Calculated properties

IKO6Pt (No. 149), at 600 K by r2SCAN meta-GGA → median speed (heat carriers along the worst direction) 1.3 km/s, median lifetime (heat carriers along the worst direction) 6.6 ps
Ba2InMg16 (No. 160) by r2SCAN meta-GGA (remark: metallic, and in good metals electrons carry most of the heat) → bulk over shear modulus 1.32, longitudinal sound speed 5.09 km/s, transverse sound speed 3.13 km/s, mean sound speed 3.45 km/s, Debye temperature 345 K, minimum lattice thermal conductivity 0.71 W/(m K)
Al5Ba2Zn3 (No. 115) by r2SCAN meta-GGA → width of hyperbolic range 0.00 eV, mean interband ε2 from 800 to 2500 nm 29
neodymium tetraboride (NdB4) (No. 127) by PBE+D3 → volume 10.5 Å³/atom [measured: volume 10.56 Å³/atom (diffraction)]
GaNiW (No. 65) by SevenNet-l3i5 (machine-learned potential) (remark: doubtful: it relaxed to a cell whose proportions differ from the given one's by over 8%) → shear modulus (Hill average) 47.82 GPa, Young's modulus (Hill average) 133.0 GPa, Poisson's ratio (Hill average) 0.390, longitudinal speed of sound in a polycrystal 4.600 km/s, transverse speed of sound in a polycrystal 1.951 km/s, elastic Debye temperature 274.1 K
Ca2CuSn (No. 123) by r2SCAN meta-GGA → volume 24.9 Å³/atom
C12H12CuN2O2S (No. 2) by r2SCAN+rVV10 → distance to the next valence band of its spin 0.13 eV
Al2CrO5 (No. 15), at 300 K by r2SCAN+U → cubic forces at classical thermal displacements percent of harmonic 12, four phonon percent of heat carrying phonons scattering 4, tunnelling percent of conductivity 4
AlBiGa2N4 (No. 39) by DFT (PBEsol) (remark: doubtful: it relaxed to a cell whose proportions differ from the given one's by over 8%) → calculated band gap 0.33 eV
GeO2V (No. 166) by DFT (PBEsol) → magnetic moment 0.00 μB/atom
La2IrPdGe4 (Amm2) by r2SCAN meta-GGA → states at Fermi level with spin-orbit coupling 0.48 per eV per atom
BiAs (Fm-3m) by r2SCAN+rVV10 → plasma frequency 1.04 eV, rms Fermi velocity 5.73 ×10⁵ m/s, resistivity times mean free path 298 ×10⁻¹⁶ Ω m²
CaCu2Ga2 (P4/nmm) by r2SCAN meta-GGA → Poisson ratio 0.35, density 5.85 g/cm³, hydrostatic bulk modulus 78.3 GPa
Ba2CrO4 (No. 62) by r2SCAN+U shifted to the HSE06 gap → onset of direct absorption at 1 per μm 3.52 eV, calculated onset above band gap 0.25 eV, onset of direct absorption at 10 per μm 3.74 eV, direct absorption at 589 nm 0.00 per μm, efficiency of an ideal solar cell 0.5 μm thick by direct absorption 1.4 %
HfZr2Fe9 (R-3m) by r2SCAN meta-GGA → states at the Fermi level 0.40 per eV per atom
Pd2Pt8Ru (No. 12) by r2SCAN meta-GGA → elastic constant (C44) 102 GPa, elastic constant (C55) 58.2 GPa, elastic constant (C66) 99.1 GPa, elastic constant (C15) -13.7 GPa, elastic constant (C25) -2.7 GPa, elastic constant (C35) 11.8 GPa
CaGa5Ru (No. 123) by r2SCAN meta-GGA → reflectance (450 nm) 59 %, reflectance (550 nm) 59 %, reflectance (633 nm) 61 %, reflectance (650 nm) 61 %
BrHHfTe (No. 160) by r2SCAN+rVV10 → volume 20.8 Å³/atom
Cl6IrTl3 (No. 14) by HSE06 hybrid DFT → calculated least direct gap 2.72 eV
VMnIr2 (P4/mmm), Ni substituting for Ir, 1 in 16 by r2SCAN meta-GGA (remark: doubtful) → density of states within about 0.4 eV of the Fermi level 0.822 states/eV per atom, spin polarisation near the Fermi level -32.45 %, net spin moment of the cell 15.35 μB, largest spin moment on one atom 3.235 μB
AuCsMgTe2 (No. 67) by DFT (PBEsol) → electron effective mass 0.35 m_e
MnSe6V3 (No. 146) by r2SCAN meta-GGA (remark: metallic, and in good metals electrons carry most of the heat) → bulk over shear modulus 2.01, longitudinal sound speed 4.87 km/s, transverse sound speed 2.67 km/s, mean sound speed 2.97 km/s, Debye temperature 324 K, minimum lattice thermal conductivity 0.76 W/(m K)
Ba2VO4 (I4/mmm) by r2SCAN+U shifted to the HSE06 gap → refractive index at long wavelengths 2.11, electronic permittivity 4.44, refractive index at 589 nm 2.17, birefringence at long wavelengths 0.138, birefringence at 589 nm 0.153, Abbe number 23
delafossite AgInO2 (R-3m), -1% uniaxial strain along [11-20] by DFT (PBEsol) → lowest optical phonon at the zone centre (negative if imaginary) 83.15 cm⁻¹